Computed values

TiO2(001) (Pnma, No. 62), 9.0 Å thin film
functional: PBE
surface ionization energy: 6.6 eV
experimental value: TiO2 (P42/mnm): surface ionisation energy = 7.36 eV (single crystal, (001) face, photoelectron spectroscopy)

LiBiPb2O6 (R3), Hf substituting for Pb (site 2 of 2), 1 in 6
functional: rSCAN
remark: doubtful: it includes the strain energy of another functional's geometry
energy of substitution: -8.3 eV

IrBa3N3 (P63/m, No. 176)
functional: r2SCAN+rVV10
density: 6.85 g cm⁻³
decomposition energy ΔE_d (compound minus competing phases): 18 meV per atom
energy of cohesion: 4.76 eV/atom
density of states at the Fermi level: 0.44 per eV per atom

PtMo2Ti (P42/mmc, No. 131)
functional: EAM (force field)
lowest Γ-point phonon frequency excluding acoustic modes (imaginary reported as negative): 85.20 cm-1